Within mBEEF, Hf4TiMoSi4 in #83 is found to have a formation energy of -0.8 eV atom⁻¹.
O 1s core electrons in 3R-CuAlO2 (reference: IrO2, in space group 136) was studied in DFT-r2SCAN, where its binding energy EB (E_VBM = 0) equals 530.65 eV, its BE shift equals 0.65 eV, its initial-state CLS equals -1.38 eV and its final-state part of the XPS binding energy shift equals 2.03 eV.
Within r2SCAN+rVV10, C14H11Cl2NO in #2 is found to have an electron occupation of the 2p subshell per carbon atom of 2.7, a centroid of the occupied C 2p PDOS (E_VBM = 0) of -5.70 eV, an electron occupation of the 1s subshell per hydrogen atom of 0.7, a centroid of the occupied H 1s PDOS (E_VBM = 0) of -6.68 eV, an electron occupation of the 2p subshell per oxygen atom of 4.6 and a centroid of the occupied O 2p PDOS (E_VBM = 0) of -4.44 eV.
InAl3As2P2 in P3m1 was studied in DFT (LDA) (remark: without LO-TO splitting), where its highest phonon wavenumber at q = 0 (without LO–TO splitting) equals 448 cm^-1.
Li8ScO6 in #148 was studied in DFT-r2SCAN, where its formation energy equals -2.2 eV atom⁻¹.
Within DFT-HSE06, PtF2 in #14 is found to have a calculated E_gap of 1.9 eV.
MnIn4SnS8 in #160 (at 600 K) was studied in DFT-r2SCAN (remark: metallic, and in good metals electrons carry most of the heat; the lattice part leaves out scattering by electrons, so may be too high), where its a-axis κph within one 100 nm crystallite equals 0.98 W/m·K, its intragranular κ_lat along the b axis (grain size 100 nm) equals 0.98 W/m·K and its lattice thermal conductivity κL of an individual 100 nm crystallite along the c axis equals 0.76 W/m·K.
Within DFT-HSE06, Lu4S4TeSe in #12 is found to have a density of 6.292 g/cc, a mean distance to the closest neighbouring atom of 2.706 angstrom, a lattice parameter a of 6.636 angstrom, a b lattice parameter of 12.85 angstrom, a c of 6.637 angstrom and a lattice angle β of the conventional cell of 105.3 degrees.
Within DFT-r2SCAN, Ba2Mg2Al15 in #166 is found to have an unscreened Drude plasma frequency ħω_p of 4.68 eV, a smallest eigenvalue of the unscreened plasma frequency tensor of 4.40 eV, a first (lowest) plasmon energy of 12.74 eV, a LSPR quality factor −ε′/ε″ (λ = 633 nm) of 0.86, a fraction of incident sunlight absorbed by an opaque specimen of 21 % and a T_lum (film thickness 10 nm) of 13 %.
the Si(111)/LuSi interface, with Ca segregation was studied in r2SCAN with HSE06 band edges (remark: this method failed its lab check), where its electron injection barrier equals 0.47 eV and its hole injection barrier equals 0.65 eV.
Within r2SCAN + SOC, hole carriers in YBiO4 in #14 (remark: The undoped crystal's own electrons and holes change the coefficient by 10 μV/K or more up to 10¹⁸ per cm³ at 900 K, and the second set's often at heavier doping and lower temperature too. Those values hang on the gap, and on giving electrons and holes the same relaxation time. r2SCAN usually makes a gap too narrow. HSE06 gives these bands a gap of 2.29 eV; The holes are so heavy that they may hop rather than move in bands, which the calculation assumes) is found to have a 600 K Seebeck coefficient when doped to 1e+18 carriers per cubic centimeter of 798 uV/K, a 600 K Seebeck coefficient when doped to 1e+19 carriers per cubic centimeter of 600 uV/K, a 600 K Seebeck coefficient when doped to 1e+20 carriers per cubic centimeter of 402 uV/K and a 600 K Seebeck coefficient when doped to 1e+21 carriers per cubic centimeter of 207 uV/K.
Within DFT-r2SCAN, K3GaO3 in #12 (at 300 K) is found to have a lattice thermal conductivity of 1.4 W/m·K, an isotopically pure lattice thermal conductivity of 1.5 W/m·K, a κph with boundary scattering for 100 nm grains of 1.3 W/m·K, a lattice component of thermal diffusivity of 0.72 mm²/s, a volumetric heat capacity at constant volume of 2.02 MJ/(m³ K) and a heat-capacity-weighted anharmonic phonon linewidth as a percentage of frequency of 6.2.
Ni(001) on GeO2(0001) (quartz structure) was studied in r2SCAN+rVV10 with HSE06 band edges, where its electron injection barrier equals 1.70 eV.
Within DFT-r2SCAN, P2SeS4 in C2/c is found to have a formation energy of -0.2 eV atom⁻¹.
montroydite (HgO) (at 300 K) was studied in r2SCAN+rVV10, where its cubic-to-harmonic force ratio in percent at classical thermal displacements equals 19, its 100 × τ_4ph⁻¹/τ_total⁻¹ for heat-carrying modes equals 18 and its percentage contribution of tunneling to thermal conductivity equals 3.
In experiments on UPt3 (P63/mmc), the ordered moment is 0.02 μB (MgCd3 type, for U, approximate value, neutron diffraction). Within DFT-r2SCAN, UPt3 in P63/mmc is found to have a density of states within about 0.2 eV of the Fermi energy of 1.044 states/eV per atom, a spin polarisation of the electronic states near the Fermi level of 79.17 % and a largest single-site spin moment (m_max) of 1.854 μB.
Within DFT-r2SCAN, Ag2Bi2SeS3 in #44 (remark: has imaginary modes; without LO-TO splitting) is found to have a highest phonon wavenumber at q = 0 (without LO–TO splitting) of 211 cm^-1.
Ba3ZnPu2O9 in P-3m1 was studied in r2SCAN+U, where its distance to the convex hull equals 7 meV atom⁻¹ and its density equals 7.99 g/cc.
Within DFT-r2SCAN, K2CuF5 in P4/mmm is found to have an electron effective mass along [001] of 0.97 m0.
Experiment gives YP3O9 (P21/m) a volume of 14.33 Å³/atom (diffraction). YP3O9 in #20 was studied in DFT-r2SCAN, where its volume equals 13 Å^3/atom.
In the lab, Sc2O3 (Ia-3) shows a formation enthalpy of -1908 kJ/mol (298 K, Kubaschewski thermochemical tables). Within DFT-PBEsol, bixbyite Sc2O3 is found to have a formation energy of -3.7 eV atom⁻¹.
Within r2SCAN+U+rVV10, CsMnBr3 in #194 is found to have a K0 of 19 GPa.
Within r2SCAN+U, NiIrSbO6 in P42nm is found to have a Vzz at the Ni nucleus of -2.31 ×10²¹ V/m², a modulus of the nickel nuclear quadrupole coupling e²Qq/h of 9.03 MHz, a highest nuclear quadrupole resonance frequency of nickel of 4.53 MHz, a Vzz at the Sb nucleus of 8.45 ×10²¹ V/m² and an EFG asymmetry parameter η at the Sb site of 0.28.
C4H10Se in #1 was studied in rVV10, where its calculated E_gap equals 3.3 eV.
Rh4Zn2GaSn in #123 was studied in DFT-r2SCAN, where its unscreened Drude plasma frequency ħω_p equals 4.79 eV, its smallest eigenvalue of the unscreened plasma frequency tensor equals 4.71 eV, its first (lowest) plasmon energy equals 18.32 eV, its fraction of incident sunlight absorbed by an opaque specimen equals 47 %, its T_lum (film thickness 10 nm) equals 24 % and its spectral width of the hyperbolic regime equals 0.00 eV.
Within DFT-r2SCAN, V2W3Cr in #65 is found to have a ρλ product along the least favorable axis of 10.1 ×10⁻¹⁶ Ω m².
Within r2SCAN with HSE06 band edges, carbon on the oxygen site in NaNO in #14 (site 4e at 0.27 0.55 0.18, in equilibrium with the phases into which the crystal would decompose) is found to have a formation energy with the Fermi level at midgap of 7.61 eV.
Bi2MoO6(100) (Pca21)/GaAs(110) (F-43m) was studied in r2SCAN+rVV10, where its work of interfacial separation equals 0.771 J/m2, its minimum interfacial distance equals 1.92 angstrom and its interfacial dipole equals -0.478 eV.
Within DFT-r2SCAN, Ti6Ir5Zn in #12 is found to have a R at λ = 450 nm of 51 %, a R at λ = 550 nm of 53 %, a R at λ = 633 nm of 57 % and a R at λ = 650 nm of 57 %.
Within DFT-r2SCAN, GaAl2BN4 in I-42m (-2% biaxial strain in the (001) plane) is found to have a lowest optical phonon frequency at Γ (imaginary shown as negative) of 271.5 cm^-1, an average κL at room temperature of 94.05 W/m·K, a 300 K lattice thermal conductivity (LTC) transverse to the c axis of 100.3 W/m·K, a κL,c(300 K) of 81.58 W/m·K and a directionally averaged lattice thermal conductivity at room temperature without isotope scattering of 99.46 W/m·K.
Within r2SCAN with HSE06 band edges, Li on Zn's site in La3ZnAlS7 in P63 (in the growth that favours it most) (remark: further charges may be stable) is found to have a formation energy with the Fermi level at midgap of -0.05 eV.
Within DFT-r2SCAN, the (100) face of spinel HgCr2O4 is found to have a surface energy of 1.2 J/m2.